DFT results

- vanadium carbide V2C (space group Pnma, No. 62): optB86b-vdW calculated band gap 0.00 eV; vs observed: VC0.5 (alloy, orthorhombic, Pbcn): band gap 0 eV (a metal, no gap)
- calcium tin telluride Ca3SnTe5 (space group I-4m2, No. 119): HSE06 calculated band gap 0.35 eV
- AgF2 (space group P41212): PBE0 calculated band gap 3.45 eV; vs observed: AgF2 (alpha-AgF2, Pbca): band gap 2.2 eV (ceramic, spectroscopic ellipsometry)
- Sc-Pt-Cu-Sn compound ScPtCuSn (space group F-43m, No. 216): HSE12s calculated band gap 0.00 eV
- lanthanum cobalt antimonide LaCoSb (space group I41md, No. 109), on the lattice of LaCoAs: r2SCAN calculated band gap 0.00 eV
- tin cadmium selenide SnCdSe2 (space group P3m1, No. 156): evGW0@r²SCAN calculated band gap 0.92 eV
- ZrPbSi2O7 (space group C2, No. 5): PBEsol calculated band gap 3.74 eV
- gold indium sulfide AuInS2 (space group P63/mmc, No. 194): HSE06 calculated band gap 1.82 eV
- Bi2Te3-type In2Te3 (space group R-3m, No. 166), +1.5% uniaxial strain along [11-20]: TM calculated band gap 0.00 eV; vs observed: unstrained In2Te3 (α, F-43m): band gap 1.1 eV (298 K)
- cadmium sulfide CdS (space group P3121, No. 152): PBEsol (remark: doubtful: the cell may not be fully relaxed) calculated band gap 0.46 eV; vs observed: CdS (wurtzite, P63mc): band gap 2.41 eV (300 K)
- hafnium manganese silicide HfMnSi (space group P4/nmm, No. 129): r2SCAN calculated band gap 0.00 eV
- C15H13FN2O3 (space group P-1, No. 2): HSE06 calculated band gap 3.96 eV
- CuInTe2 (space group I-42d), -1.5% biaxial strain in the (110) plane: revM06 calculated band gap 2.51 eV; vs observed: unstrained CuInTe2 (chalcopyrite, I-42d): band gap 0.95 eV (298 K)
- Hf3Ni3Sb4 (space group I-43d): HSEsol calculated band gap 0.78 eV
- 1M-K3CoC6N6: HSE06 calculated band gap 6.86 eV
- Ba-Sr-Ca compound Ba4Sr2Ca3 (space group C2/m, No. 12): HSE06 calculated band gap 0.00 eV
- Ba2Ag8ZnHg (space group P-6m2): PBEsol calculated band gap 0.00 eV
- Na2B2O4(OH)4·6H2O (space group P-1, No. 2): r²SCAN+rVV10 calculated band gap 4.82 eV
- calcium phosphide Ca3P2 (space group C2/m, No. 12): HSE06 calculated band gap 2.42 eV
- HgFeBrF4 (space group C2/m): HSE06 calculated band gap 3.06 eV
- sodium copper magnesium fluoride Na2CuMgF6 (space group P21/c, No. 14): HSE06 calculated band gap 4.39 eV
- Sc-Zr-Ni compound Sc3ZrNi2 (space group P4/mmm, No. 123): AM05 calculated band gap 0.00 eV
- InPO (space group C2/m): evGW0@r²SCAN calculated band gap 1.35 eV
- Fe3O4 (space group Imma): HSE06 calculated band gap 0.84 eV
- OsSbO4 (space group P21/m, No. 11): HSE06 calculated band gap 1.85 eV
- Zn-In-Ga compound ZnInGa, film with its surfaces parallel to the (001) planes, about 12 Å thick (on the ordered crystal's own axes), with Cd for the outermost Ga: HSE06 calculated band gap 0.00 eV
- La3Pd2 (space group I4/mmm), on the lattice of La3Cu2: PBEsol calculated band gap 0.00 eV
- PdAsS (space group P213, No. 198): HSE06 calculated band gap 0.00 eV
- Al15Ag16SbTe8S24 (space group P1, No. 1), no spin: r²SCANh calculated band gap 2.32 eV
- CdAgICl2 (space group Cm, No. 8): HSE06 calculated band gap 2.52 eV
- indium aluminum antimonide InAlSb2 (space group R3m, No. 160), +2% biaxial strain in the (0001) plane: GW (G0W0 from PBE) calculated band gap 0.68 eV
- Fe-Cu compound FeCu2 (space group Fmmm, No. 69), on the lattice of FeIr2: PBEsol calculated band gap 0.00 eV